Computed values

Q: What does r2SCAN give for Ba₃FeMo₂O₉ (P4mm)?
A: The formation energy is -2.58 eV/atom.

Task: estimate the r2SCAN result for TiVCo₂ (P4/mmm).
Answer: states at the Fermi level 0.76 per eV per atom

Q: What does r2SCAN give for Rb₃BiV₂O₈ (P3̄m1)?
A: The volume is 17.9 Å³/atom.

Q: What does r2SCAN+U+rVV10 give for FeH2Br5 (P21/m)?
A: The mean Bader basin volume (Fe) is 12.6 Å³, the mean Bader basin volume (H) is 5.9 Å³ and the mean Bader basin volume (Br) is 39.6 Å³.

Task: estimate the r2SCAN result for YAgZnGa2 (I-4m2).
Answer: quadrupole coupling size (Zn) 3.92 MHz, highest NQR line (Zn) 1.18 MHz, field gradient Vzz (Ga) 0.92 ×10²¹ V/m², field gradient's asymmetry (Ga) 0.23, quadrupole coupling size (Ga) 3.81 MHz and highest NQR line (Ga) 1.92 MHz

Q: What does r2SCAN+SOC give for Ag2CdSnS4 (Pmn21) (remark: The undoped crystal's own electrons and holes change the coefficient by 10 μV/K or more up to 10¹⁹ per cm³ at 900 K, and the second set's often at heavier doping and lower temperature too. Those values hang on the gap, and on giving electrons and holes the same relaxation time. r2SCAN usually makes a gap too narrow. HSE06 gives these bands a gap of 1.41 eV)?
A: The undoped conductivity over relaxation time (600 K) is 0.0030 ×10¹⁸ per Ω m s and the undoped conductivity over relaxation time (900 K) is 0.063 ×10¹⁸ per Ω m s.

Q: What does r2SCAN+rVV10 give for Fr₂Pa₂S₅ (Cmce)?
A: The electrons per atom (filled shells, Pa 6d) is 2.5, the electrons per atom (filled shells, Pa 5f) is 1.7, the band centre from the valence band top (filled shells, Pa 5f) is -1.84 eV, the electrons per atom (filled shells, S 3p) is 4.6 and the band centre from the valence band top (filled shells, S 3p) is -3.68 eV.

Q: What does r2SCAN give for ZrCuSiAs-type LaZnAsO (P4/nmm)?
A: The formation energy is -2.09 eV/atom.

Q: What does HSE06 give for Cs₄AgAuBr₂ (I4/mmm)?
A: The theoretical band gap is 1.86 eV.

Q: What does r2SCAN+rVV10 give for Cs₂PtSb₂ (Cmcm)?
A: The energy above hull is 0.0 meV/atom, the cohesive energy is 3.26 eV/atom, the density is 6.10 g/cm³ and the formation energy with spin-orbit coupling is -0.592 eV/atom.

Q: What does r2SCAN+rVV10 give for KCuSeBr6 (C2)?
A: The electrons per atom (filled shells, K 3p) is 6.0, the band centre from the valence band top (filled shells, K 3p) is -13.10 eV, the electrons per atom (filled shells, Cu 3d) is 9.7, the band centre from the valence band top (filled shells, Cu 3d) is -0.90 eV, the electrons per atom (filled shells, Se 4p) is 3.3 and the electrons per atom (filled shells, Br 4p) is 5.4.

Task: estimate the r2SCAN+U result for PbMn₃(PO₄)₃ (Imma).
Answer: electrons per atom (filled shells, P 3p) 1.0, band centre from the valence band top (filled shells, P 3p) -6.34 eV, electrons per atom (filled shells, O 2p) 5.1 and band centre from the valence band top (filled shells, O 2p) -4.19 eV

Q: What does HSE06 give for ScSn₂TaO₆ (Amm2)?
A: The theoretical band gap is 3.23 eV.

Task: estimate the r2SCAN result for Co₂NiPtAl₄ (R3̄m).
Answer: interband ε2 (0.5 eV) 29, interband ε2 (0.75 eV) 11, interband ε2 (1 eV) 11, interband ε2 (1.25 eV) 9.7, interband ε2 (1.5 eV) 8.3 and interband ε2 (2 eV) 9.8

Q: What does r2SCAN give for AgNb₃O₈ (Ibam)?
A: The volume is 11.2 Å³/atom.
Experiment gives AgNb3O8 (Ibam) a volume of 11.16 Å³/atom (diffraction).

Task: estimate the r2SCAN result for RhPt₅B₃ (C2/m).
Answer: mean interband ε2 from 800 to 2500 nm 21

Q: What does BLYP give for CaMg2N2 (P-3m1) (-2.25% uniaxial strain along [0001])?
A: The volume is 13.4 Å³/atom.

Q: What does r2SCAN+U give for MgCoTeO6 (P-31c)?
A: The bulk modulus is 139 GPa.

Q: What does r2SCAN give for PX-phase PbTiO₃?
A: The formation energy is -2.54 eV/atom.
Experimentally, PbTiO3 (distorted CaTiO3 type, P4mm) has a formation enthalpy of -286.5 kcal/mol (298 K).

Task: estimate the r2SCAN result for α-NaVO₃ (at 300 kelvin).
Answer: cubic forces at classical thermal displacements percent of harmonic 16

Q: What does HSE06 give for Cr₂SeS₃ (P3m1)?
A: The theoretical least direct gap is 0.73 eV.

Task: estimate the r2SCAN result for Rb₂KNpF₆ (P2₁/c).
Answer: electron density of states mass 0.34 m_e, effective density of conduction states at 300 K 4.9e+18 per cm³, distance to the next conduction band of its spin 0.43 eV, distance to the conduction bottom of the other spin 0.12 eV, hole density of states mass 28 m_e and effective density of valence states at 300 K 3.8e+21 per cm³

Task: estimate the PET-OMat-S (machine-learned potential) result for LaY₄ (I4/m).
Answer: volume 33.5 Å³/atom

Q: What does r2SCAN+U give for MnGa₂F₆ (C2/c)?
A: The net magnetic moment is 0.00 μB/atom.